According to DFT (r2SCAN), Ce<sub>2</sub>Ni<sub>2</sub>In [P4/mbm] has a R(450 nm) of 52 %, a R(550 nm) of 53 %, a R(633 nm) of 54 % and a R(650 nm) of 55 %.
At the r²SCAN+rVV10 level, Nb<sub>2</sub>Se<sub>3</sub>S [P3m1] (remark: metallic, and in good metals electrons carry most of the heat) shows a Pugh's ratio B/G of 1.68, a compressional wave velocity of 3.80 km s⁻¹, a v<sub>t</sub> of 2.19 km s⁻¹, an average acoustic velocity of 2.43 km s⁻¹, a Debye temperature θ<sub>D</sub> of 260 K and a minimum lattice thermal conductivity of 0.59 W/(m·K).
At the SOGGA level, B2 PdCu shows a volume per atom of 13 Å³/atom. As measured, PdCu (Pm-3m) has a volume of 13.34 Å³/atom (diffraction).
At the DFT (r2SCAN) level, TlCu<sub>2</sub>SbS<sub>4</sub> [Ama2] (temperature: 300) shows a c-axis κ<sub>lat</sub> at 300 K from first-principles Boltzmann transport (r²SCAN) of 0.58 W/(m·K).
According to r²SCAN with HSE06's shift, amorphous Ge<sub>32</sub>Se<sub>60</sub>Te<sub>8</sub> (remark: a learned potential made the glass) has a refractive index (1550 nm) of 2.579.
According to r²SCAN+SOC, hole-type charge carriers in Zn<sub>2</sub>Ge<sub>2</sub>AsP<sub>3</sub> [C2] has a Seebeck coefficient at 600 K and a carrier concentration of 1e+18 cm⁻³ of 589 μV/K, a Seebeck coefficient at 600 K and a carrier concentration of 1e+19 cm⁻³ of 394 μV/K, a Seebeck coefficient at 600 K and a carrier concentration of 1e+20 cm⁻³ of 217 μV/K and a Seebeck coefficient at 600 K and a carrier concentration of 1e+21 cm⁻³ of 81 μV/K.
According to r²SCAN shifted to the HSE06 gap, K<sub>2</sub>Na<sub>3</sub>H<sub>5</sub> [C2/m] has a photon energy at which the direct absorption coefficient reaches 1 μm⁻¹ of 4.63 eV, a calculated absorption onset relative to the band gap of 0.36 eV, a photon energy at which the direct absorption coefficient reaches 10 μm⁻¹ of 5.09 eV, a direct optical absorption coefficient α at λ = 589 nm of 0.00 per μm and a maximum theoretical PV efficiency for a 0.5-micrometer-thick absorber (direct absorption only) of 0.0 %.
At the DFT (r2SCAN) level, Sr<sub>6</sub>Zn<sub>5</sub>In [Cmmm] shows a hyperbolic window width of 0.00 eV and a mean interband ε″ (800–2500 nm) of 28.
According to DFT (r2SCAN), Cu<sub>2</sub>Au<sub>3</sub>Zn [Cmmm] has a bare intraband plasma frequency ħω_p of 8.53 eV, a plasmonic figure of merit −ε′/ε″ at 633 nm of 4.0, a solar energy absorption of an opaque layer of 17 %, a T<sub>vis</sub> of a 10 nm film of 51 %, a hyperbolic window width of 0.00 eV and a mean interband ε″ (800–2500 nm) of 10.
According to DFT (r2SCAN), NaCr<sub>2</sub>AmO<sub>8</sub> [I-4m2] has a ΔE<sub>f</sub> of -2.3 eV per atom.
At the r²SCAN+rVV10 level, SrHfO<sub>3</sub>(101)/SrTiO<sub>3</sub>(100), coincidence cell 3 shows a work of separation of 3.04 J/m², a minimum atom–atom distance between film and substrate of 1.95 Å and an interface dipole (ID) of -2.70 eV.
At the DFT (r2SCAN) level, Y<sub>3</sub>Sc<sub>7</sub>Pt<sub>4</sub> [C2/m] shows a ΔE<sub>f</sub> of -0.8 eV per atom.
According to r²SCAN+rVV10, DyPSeS3 [P-1] has a valence-band density-of-states effective mass of 1.8 mₑ, an effective density of states in the valence band at 300 K of 5.9e+19 per cm³ and an energy offset between the first and second valence bands of 0.24 eV.
At the DFT (r2SCAN) level, a neutral P vacancy in CuInO(PO<sub>4</sub>) [Pnma] (P-rich) shows an energy of formation of 12.9 eV.
At the DFT (r2SCAN) level, 121Sb Mössbauer spectroscopy of Au<sub>2</sub>GeSb [R-3m] shows an isomer shift (IS) at the Sb site relative to InSb of -2.63 mm/s, an antimony nuclear quadrupole coupling e²Qq of 1.32 mm/s, a zz component of the Sb electric-field-gradient tensor in its principal axis system of -3.01 ×10²¹ V/m² and an asymmetry parameter η of the Sb EFG tensor of 0.00.
At the r²SCAN with HSE06 band edges level, the H interstitial in Ba<sub>3</sub>(BO<sub>3</sub>)As [P6<sub>3</sub>/mmc] (in the growth that favours it most) shows a formation energy ΔE<sub>f</sub> with the Fermi level at the center of the bandgap of 1.12 eV.